Compound; Space group; Case; experiment; Method; Remark; Result
CuAl₂Cr₃S₈; #160; -; -; r2SCAN; -; "nearest-neighbour bond length d(Al–S) 2.27 Å; nearest-neighbour bond length d(Cu–S) 2.28 Å; nearest-neighbour bond length d(Cr–S) 2.37 Å"
NbFe₃; #194; -; -; r2SCAN; -; "Nb 4d orbital occupancy per atom 4.3; band center ε_4d − E_F of occupied Nb states -2.64 eV; Fe 3d orbital occupancy per atom 6.8; band center ε_3d − E_F of occupied Fe states -2.71 eV"
HoPd₂Sn (110) surface; #225; -; -; r2SCAN; -; WF 3.57 eV
KAg₂AsO₄; #23; -; KAg2AsO4 (I-42m): volume = 15.42 Å³/atom (293 K, diffraction); MACE-MPA-0 (machine-learned potential); -; atomic volume 16.5 Å³ per atom
InGaAl₄Sb₄P₂; #8; -; -; mTASK; -; "strong optical absorption onset E_onset at 10 μm⁻¹ 3.017 eV; R at 589 nm 26.00 %; n(589 nm) 3.077; optical constant k at λ = 589 nm 0.096; n(193 nm) 1.612; optical constant k at λ = 193 nm 2.799"
Ag₂HgSnSe₂S₂; #42; free carriers (electrons); -; r2SCAN + spin-orbit coupling; The undoped crystal's own electrons and holes change the coefficient by 10 μV/K or more up to 10¹⁸ per cm³ at 300 K, up to 10¹⁹ at 600 K and up to 10¹⁹ at 900 K, and the second set's often at heavier doping and lower temperature too. Those values hang on the gap, and on giving electrons and holes the same relaxation time. r2SCAN usually makes a gap too narrow. HSE06 gives these bands a gap of 0.59 eV; "Seebeck coefficient S at T = 300 K and doping concentration 1e+18 cm⁻³ -101 μV/K; Seebeck coefficient S at T = 300 K and doping concentration 1e+19 cm⁻³ -53 μV/K"
WCo₆Al₅; #65; -; -; r2SCAN; -; "plasma energy ħω_p 2.70 eV; Fermi velocity v_F (rms) 3.19 ×10⁵ m/s; product of resistivity and mean free path 24.3 ×10⁻¹⁶ Ω m²; smallest principal plasma frequency 1.58 eV; highest plasma frequency ω_p in any direction 3.40 eV; electrical resistivity times electron mean free path (ρ·λ) for transport along the best axis 16.0 ×10⁻¹⁶ Ω m²"
Pt4Sn12Bi; Im-3; -; -; r2SCAN; -; "nearest-neighbour bond length d(Pt–Sn) 2.67 Å; nearest-neighbour bond length d(Sn–Bi) 3.51 Å"
Mg2RuGa3; R-3m; neutral Mg vacancy, 24-atom cell; -; HSE06; -; density of states within about 0.4 eV of the Fermi energy 0.337 states/eV per atom
Y5Cu; P4/mmm; -; -; r2SCAN; -; bulk modulus B_0 45 GPa
La₄N₂Se₃; #15; free carriers (electrons); -; HSE06 + spin-orbit coupling; -; "Seebeck coefficient S at T = 900 K and doping concentration 1e+18 cm⁻³ -664 μV/K; Seebeck coefficient S at T = 900 K and doping concentration 1e+19 cm⁻³ -466 μV/K; Seebeck coefficient S at T = 900 K and doping concentration 1e+20 cm⁻³ -268 μV/K; Seebeck coefficient S at T = 900 K and doping concentration 1e+21 cm⁻³ -79 μV/K"
CsCl-type HoHg(100) contact to HfO₂(010) (Pbca); -; -; -; r2SCAN+rVV10 with HSE06 band edges; "this method failed a lab check: a barrier's change between two metals on one substrate; 4f levels left out"; "n-type Schottky barrier height 0.98 eV; p-type Schottky barrier height 5.03 eV"